Calculated properties

double perovskite Ba$_{2}$YSbO$_{6}$ by r²SCAN → density 6.44 g/cm³, decomposition energy (negative if stable) -110 meV/atom, atomisation energy per atom 5.73 eV atom⁻¹
La$_{2}$IrAgZn [P2$_{1}$/m] by r²SCAN → reflectance (λ = 450 nm) 46 %, reflectance (λ = 550 nm) 51 %, reflectance (λ = 633 nm) 53 %, reflectance (λ = 650 nm) 53 %
P-3m1 AgScSe2(10-12) on Pnma SrCaGe(001) by r2SCAN+rVV10 with HSE06 band edges → valence-band offset (AgScSe$_{2}$ minus SrCaGe) -1.09 eV, conduction-band offset (AgScSe$_{2}$ minus SrCaGe) -0.59 eV
Na$_{3}$ReBr$_{2}$Cl$_{6}$ [C2/m] by r2SCAN+rVV10 → ΔH$_{f}$ -1.3 eV atom⁻¹
ZrNbMn [Imma] by r²SCAN → net magnetization 0.0 μB/atom
antiperovskite Ca3BiN [Pm-3m] by r2SCAN+rVV10 → calculated energy gap 0.7 eV
Y$_{3}$PdTe$_{2}$ [C2/m] by r2SCAN+rVV10 → maximum ρλ over the transport axes 40.5 ×10⁻¹⁶ Ω m²
In$_{2}$GaF$_{5}$ [C2/c], substitutional Sn on the In site by HSE → charge-state transition level (+/−) referenced to the VBM 2.08 eV, charge-state transition level (+/−) under the CBM 0.83 eV
a-Ga$_{40}$O$_{60}$, substitutional Ta on the Ga site, mean across sites by HSE (remark: this method missed its lab check; a learned potential made the glass; only 1 of 6 sites gave a value) → E$_{t}$ − E$_{V}$, vertical transition -1 → 0 3.75 eV, vertical charge transition level below the CBM, charge -1 to 0 -0.03 eV
La$_{6}$Cu$_{5}$Ga [Cmmm] by r²SCAN → Fermi-level DOS projected onto La 5d orbitals (per eV per La atom) 0.94, Fermi-level DOS projected onto La 4f orbitals (per eV per La atom) 0.11, Fermi-level DOS projected onto Cu 3d orbitals (per eV per Cu atom) 0.12, Fermi-level DOS projected onto Ga 4s orbitals (per eV per Ga atom) 0.039, Fermi-level DOS projected onto Ga 4p orbitals (per eV per Ga atom) 0.36
amorphous 37Ta$_{2}$O$_{5}$–49.3TiO$_{2}$–13.7HfO$_{2}$ (mol%) by r2SCAN+rVV10 (remark: a learned potential made the glass; this method failed its lab check; its conductivities tend to be low) → k$_{AF}$ (T = 600 K) 0.937 W/m·K
WCrNiIr [Pmmm] by r²SCAN → maximum ρλ over the transport axes 11.7 ×10⁻¹⁶ Ω m², transport spin polarization -17 %
ilmenite lithium niobate by DD-r2SCANH → calculated direct gap E$_{g}$,dir 6.510 eV; vs measured: LiNbO3 (R3c): smallest direct gap 4.3 eV (single crystal, 298 K, direct transition)
PbSn3Te4 [Cmmm] by r2SCAN+rVV10 → elastic tensor component C$_{11}$ 85.3 GPa, elastic tensor component C$_{12}$ 2.5 GPa, elastic tensor component C$_{13}$ 49.6 GPa, elastic tensor component C$_{22}$ 132 GPa, elastic tensor component C$_{23}$ 2.4 GPa, elastic tensor component C$_{33}$ 84.8 GPa
TaNbO$_{2}$N$_{2}$ [C2/m], at a temperature of 600 K by r²SCAN → cubic-to-harmonic force ratio in percent at classical thermal displacements 19, percentage contribution of four-phonon processes to the scattering of heat-carrying phonons 14, percentage contribution of tunneling to thermal conductivity 17
CsAgC2 [P42/mmc] by r²SCAN → mean atomic volume 30 Å³ per atom
Hg$_{2}$Ru$_{2}$O$_{7}$ pyrochlore by PBEsol+DMFT at 600 K → magnetic-ion contribution to the states at the poorer edge of the DMFT gap (0 if there is no gap or a wide band sets it) 0.00 %
Ba$_{3}$(PSe$_{4}$)(PO$_{4}$) [P$\bar{1}$], (0 1 0) facet by r2SCAN+rVV10 → surface energy σ 0.5 J m⁻²
ScHfRuIr [F$\bar{4}$3m] by r²SCAN → dip position in the reflection spectrum 420 nm, reflectance R(λ$_{dip}$) 38 %
Zr$_{2}$RuPd [Fm$\bar{3}$m] by PET-OMAD-S (machine-learned potential) → lowest zone-center optical phonon frequency (negative if imaginary) 97.03 1/cm
Y2Si2O7 [P21/m] by r²SCAN → mean atomic volume 13 Å³ per atom; vs measured: volume 12.79 Å³/atom (diffraction)
LiGe$_{2}$N$_{3}$ [Cmc2$_{1}$] by r²SCAN → first-neighbor distance r(Ge–N) 1.80 Å, first-neighbor distance r(Li–N) 2.04 Å
zincblende zinc telluride by MS2 → elastic stiffness coefficient c$_{33}$ 71.5 GPa, elastic stiffness coefficient c$_{44}$ 34.2 GPa, elastic stiffness coefficient c$_{66}$ 34.2 GPa; vs measured: C44 30.8 GPa (cubic)
CaAl$_{2}$Se$_{4}$ [Cccm] by r2SCAN+rVV10 shifted to the HSE06 gap → refractive index along the a axis at 589 nm 2.53, refractive index along the b axis at 589 nm 2.41, refractive index n in the crystallographic c direction at λ = 589 nm 2.41
BaTa$_{2}$Se$_{6}$ [P$\bar{3}$1m] by BLYP → mean atomic volume 33 Å³ per atom
MgAuSe2O6 [P-1], neutral O interstitial, 30-atom cell by GGA-PBEsol (remark: doubtful: it relaxed to a cell whose proportions differ from the given one's by over 8%) → mean density of states in a window of roughly ±0.4 eV centred on E$_{F}$ 0.112 states/eV per atom
V$_{2}$MoO$_{6}$ [P4$_{2}$/mnm] by r2SCAN+U → bare conduction-electron plasma energy E$_{p}$ 2.54 eV, unscreened plasma energy (minimum over polarisation directions) 2.20 eV, lowest bulk plasmon energy 10.45 eV, solar absorptance of an opaque sample 74 %, daylight transmission at 10 nm thickness 80 %, energy width ΔE of the hyperbolic window 0.00 eV
Ni$_{4}$IrPt$_{5}$ [P4/mmm] by r²SCAN → Ni 3d PDOS per atom integrated over occupied states 8.7, occupied Ni 3d band centre relative to E$_{F}$ -2.04 eV, Ir 5d PDOS per atom integrated over occupied states 7.9, occupied Ir 5d band centre relative to E$_{F}$ -3.44 eV, Pt 5d PDOS per atom integrated over occupied states 9.0, occupied Pt 5d band centre relative to E$_{F}$ -3.81 eV
KNa3Al4Si4O16 [P63] by r²SCAN → first-neighbor distance r(Si–O) 1.61 Å, first-neighbor distance r(Al–O) 1.72 Å, first-neighbor distance r(Na–O) 2.49 Å, first-neighbor distance r(K–O) 2.95 Å
BaMgSi$_{3}$ [I$\bar{4}$m2] by PET-OMAD-S (machine-learned potential) (remark: doubtful: it relaxed to a cell whose proportions differ from the given one's by over 8%) → lowest zone-center optical phonon frequency (negative if imaginary) 105.7 1/cm
Hf2Os6B [Fm-3m] by r²SCAN → bulk modulus B 306 GPa
P42/nmc ZrO2(101) on P-6m2 InSe(0001) by r2SCAN+rVV10 with HSE06 band edges → valence-band offset (ZrO$_{2}$ minus InSe) -2.22 eV, conduction-band offset (ZrO$_{2}$ minus InSe) 2.38 eV